| Formula | Symmetry | Case | Functional | Result | measured |
|---|---|---|---|---|---|
| titanium nitride TiN | - | lattice parameters set to TiC values | GGA-PBEsol | c$_{44}$ 159.5 GPa; Poisson's ratio from the Hill-averaged bulk and shear moduli 0.203; longitudinal sound velocity v$_l$ (polycrystalline) 9.355 km s⁻¹; polycrystalline transverse sound velocity 5.712 km s⁻¹; Debye temperature Θ$_D$ from the average sound velocity 874.6 K | unstrained TiN (B1, Fm-3m): Debye temperature = 636 K (calorimetric, computed per mole of metal atoms only, low-temperature specific heat); unstrained TiN (Fm-3m): Poisson's ratio = 0.22 (ceramic), longitudinal speed of sound = 9.4 km/s (Brillouin scattering), transverse speed of sound = 5.72 km/s (Brillouin scattering); unstrained TiN (cubic, Fm-3m): C44 = 163 GPa |
| niobium phosphide NbP | I4$_1$md, #109 | - | SevenNet-0 (machine-learned potential) | c$_{44}$ 62.34 GPa; Poisson's ratio from the Hill-averaged bulk and shear moduli 0.330; longitudinal sound velocity v$_l$ (polycrystalline) 6.532 km s⁻¹; polycrystalline transverse sound velocity 3.288 km s⁻¹; Debye temperature Θ$_D$ from the average sound velocity 433.9 K | C44 = 109 GPa (tetragonal non-centrosymmetric, single crystal, 77 K, ultrasound pulse-echo) |
| intermetallic MoW$_2$ | I4/mmm, #139 | - | PET-OMAD-S (machine-learned potential) | c$_{44}$ 108.5 GPa; Poisson's ratio from the Hill-averaged bulk and shear moduli 0.326; longitudinal sound velocity v$_l$ (polycrystalline) 5.131 km s⁻¹; polycrystalline transverse sound velocity 2.606 km s⁻¹; Debye temperature Θ$_D$ from the average sound velocity 348.1 K | - |
| potassium gold telluride KAuTe | P6$_3$/mmc, #194 | - | PET-OMAD-S (machine-learned potential) | c$_{44}$ 10.16 GPa; Poisson's ratio from the Hill-averaged bulk and shear moduli 0.281; longitudinal sound velocity v$_l$ (polycrystalline) 2.783 km s⁻¹; polycrystalline transverse sound velocity 1.536 km s⁻¹; Debye temperature Θ$_D$ from the average sound velocity 162.6 K | - |
| wurtzite InN | P63mc | +1.2% biaxial strain in the (0001) plane | GGA-PBEsol | c$_{44}$ 50.37 GPa; strain energy E$_s$ 3.146 meV atom⁻¹; average in-plane stress (tensile positive) 2.937 GPa; Poisson's ratio from the Hill-averaged bulk and shear moduli 0.312; longitudinal sound velocity v$_l$ (polycrystalline) 5.397 km s⁻¹; polycrystalline transverse sound velocity 2.820 km s⁻¹ | InN (P63mc): C44 = 55 GPa (film, grazing-incidence inelastic x-ray scattering) |
| intermetallic TiTaW$_2$ | P4mm, #99 | - | PET-OMat-S (machine-learned potential) | c$_{44}$ 58.03 GPa; Poisson's ratio from the Hill-averaged bulk and shear moduli 0.367; longitudinal sound velocity v$_l$ (polycrystalline) 4.308 km s⁻¹; polycrystalline transverse sound velocity 1.976 km s⁻¹; Debye temperature Θ$_D$ from the average sound velocity 259.1 K | - |
| intermetallic ZrAg$_2$Zn | Fm$\bar{3}$m, #225 | - | GGA-PBEsol | c$_{44}$ 56.49 GPa; Poisson's ratio from the Hill-averaged bulk and shear moduli 0.401 | - |
| iridium oxide IrO$_2$ | P4$_2$/mnm, #136 | - | PET-OMAD-S (machine-learned potential) | c$_{44}$ 113.8 GPa; Poisson's ratio from the Hill-averaged bulk and shear moduli 0.343 | - |
| anti-CdCl2-type Cs$_2$O | - | 3 GPa | PET-OMAD-S (machine-learned potential) | c$_{44}$ 22.70 GPa; Poisson's ratio from the Hill-averaged bulk and shear moduli 0.236; longitudinal sound velocity v$_l$ (polycrystalline) 2.975 km s⁻¹; polycrystalline transverse sound velocity 1.750 km s⁻¹; Debye temperature Θ$_D$ from the average sound velocity 191.5 K | - |
| TiSiO$_4$ | I$\bar{4}$m2, #119 | - | PET-OMat-S (machine-learned potential) | c$_{44}$ 85.36 GPa; Poisson's ratio from the Hill-averaged bulk and shear moduli 0.310; longitudinal sound velocity v$_l$ (polycrystalline) 9.268 km s⁻¹; polycrystalline transverse sound velocity 4.865 km s⁻¹; Debye temperature Θ$_D$ from the average sound velocity 743.4 K | - |
| aluminum scandium indium nitride Al$_2$ScInN$_4$ | R$\bar{3}$m, #166 | - | PET-MAD-S 1.6 (machine-learned potential) | c$_{44}$ 139.7 GPa; Poisson's ratio from the Hill-averaged bulk and shear moduli 0.226; longitudinal sound velocity v$_l$ (polycrystalline) 8.781 km s⁻¹; polycrystalline transverse sound velocity 5.225 km s⁻¹; Debye temperature Θ$_D$ from the average sound velocity 797.5 K | - |
| SrGaGeH | P3m1, #156 | - | PET-OMAD-S (machine-learned potential) | c$_{44}$ 36.32 GPa; Poisson's ratio from the Hill-averaged bulk and shear moduli 0.225; longitudinal sound velocity v$_l$ (polycrystalline) 4.241 km s⁻¹; polycrystalline transverse sound velocity 2.528 km s⁻¹; Debye temperature Θ$_D$ from the average sound velocity 314.7 K | - |